Computed values

1. HfRhPd2 in P4/mmm: r2SCAN meta-GGA L* (CIELAB colour) 79, a* (CIELAB colour) -2, colour coordinate b* -4, chroma (C*_ab) 5
2. N-Nb₂O₅, missing O atom, site 4i at 0.3 0 0.78: HSE06 hybrid DFT (remark: further charges may be stable; By its imaginary polar vibration the perfect crystal would distort at 0 K, and these numbers are for the undistorted form) ZPL energy for hole capture by the +1 charge state 2.63 eV, relaxation energy for hole capture in charge state +1 1.13 eV, average vibrational quantum for hole capture by a center of charge +1 83 meV, Huang–Rhys factor (lower bound) for hole capture in the +1 charge state 13.6, classical energy barrier for hole capture by multiphonon emission at charge +1 0.50 eV, vertical emission energy for radiative hole capture by the +1 state 1.50 eV
3. quaternary Heusler MnCoRhSn in F4̄3m: r2SCAN meta-GGA maximum local magnetic moment 3.72 μB, μ_0M_s 1.04 T, magnitude of the spin polarization at the Fermi level 43 %, energy of the lowest non-ferromagnetic order relative to the ferromagnetic state 145 meV per magnetic atom [lab value: saturation moment per atom 1.208 μB (5 K, SQUID magnetometry)]
4. CaLa₂Si₆ in P6/mmm: r2SCAN meta-GGA unscreened intraband plasma energy 5.36 eV, lowest of the three principal unscreened plasma energies 3.53 eV, lowest plasmon energy 14.11 eV, plasmonic quality factor −ε_1/ε_2 at 633 nm 1.0, total solar absorptance of an opaque surface 34 %, daylight transmission at 10 nm thickness 39 %
5. Ag₃Sc(PO₄)₂ in C2/m: r2SCAN meta-GGA conduction-band effective mass 0.63 m₀
6. La₅Bi₄Sb in Immm: r2SCAN meta-GGA V/N 37 Å³ per atom
7. Ba₂CaV₂Si₄O₁₄ in P1: r2SCAN+U elastic modulus c11 164 GPa, elastic modulus c12 48.9 GPa, elastic modulus c13 38.4 GPa, elastic modulus c22 172 GPa, elastic modulus c23 38.3 GPa, elastic modulus c33 124 GPa
8. ordered Hf₀.₅Zr₀.₂₅Ti₀.₂₅Se₂ in P2: HSE06+D3 V/N 25 Å³ per atom
9. LaPdAuIn₂ in P4/nmm: r2SCAN meta-GGA electronic DOS at the Fermi energy 0.59 per eV per atom
10. Ba2CuAlF9 in P21: r2SCAN shifted to the HSE06 gap zero-frequency electronic refractive index 1.48, optical dielectric constant 2.19, refractive index n (λ = 589 nm) 1.49, long-wavelength Δn 0.009, birefringence (λ = 589 nm) 0.009, Abbe number 82
11. Sr₂GaSn in Amm2: r2SCAN meta-GGA 5p-projected electron count per Sn site in the occupied bands 3.6, Sn 5p-band center vs. E_F (occupied states) -1.58 eV
12. K₃Eu(PO₄)₂ in P2₁/m: r2SCAN shifted to the HSE06 gap n(589 nm) at 21° from the a axis 1.66, real part of the refractive index for E ∥ b at 589 nm 1.67, principal refractive index at 589 nm (axis inclined 20° to c) 1.76
13. NbCo₂ in P6₃/mmc, -0.8% biaxial strain in the (0001) plane: r2SCAN meta-GGA average DOS within approximately ±0.4 eV of the Fermi level 1.325 states/eV per atom, spin polarisation in the vicinity of the Fermi level -10.77 %, max. atomic spin moment m_s 1.381 μB
14. Pt₂AuCu₂Pd₃ in C2/m, +2.4% uniaxial strain along [010]: EAM (force field) V/N 14 Å³ per atom
15. Bi2OS2 in Cmc21, (100) surface, ending in Bi2OS2 over Bi2OS2, from the bulk band edges: HSE06 hybrid DFT CBM depth below vacuum 3.2 eV
16. antifluorite Mg2Ge in Fm-3m: r2SCAN meta-GGA V/N 22 Å³ per atom
17. CaC₂ in I4/mmm, -2.4% biaxial strain in the (110) plane: GGA-PBEsol calculated band gap 0.9 eV
18. La₂Cu₃InGa₄ in P4̄m2: r2SCAN meta-GGA calculated band gap 0.0 eV
19. BaSrCuGe₂Si in Fmmm: r2SCAN meta-GGA barium electric field gradient (V_zz) 5.34 ×10²¹ V/m², electric field gradient asymmetry η at the barium nucleus 0.80, Ba NQCC (absolute value) 30.5 MHz, max. NQR freq. (Ba) 16.8 MHz, strontium electric field gradient (V_zz) -0.84 ×10²¹ V/m², electric field gradient asymmetry η at the strontium nucleus 0.77
20. Sc₅ZrN₄ in Cm: r2SCAN meta-GGA enthalpy of formation -1.7 eV per atom
21. Bi6MnSe10 in R-3m: r2SCAN+rVV10 mean Bi Bader volume 24.0 Å^3, mean Mn Bader volume 13.3 Å^3, mean Se Bader volume 31.7 Å^3
22. Ta₂GaC in R3̄m: r2SCAN meta-GGA elastic modulus c11 336 GPa, elastic modulus c12 118 GPa, elastic modulus c13 136 GPa, elastic modulus c33 300 GPa, elastic modulus c44 35.7 GPa, elastic modulus c14 -0.6 GPa
23. YPdPt in Cmcm: r2SCAN meta-GGA mean net atomic charge of Y from Bader analysis 1.79 e, mean net atomic charge of Pd from Bader analysis -0.81 e, mean net atomic charge of Pt from Bader analysis -0.97 e
24. MgCd3O4 in P-43m: SCAN (remark: doubtful: it includes the strain energy of another functional's geometry) enthalpy of formation -1.6 eV per atom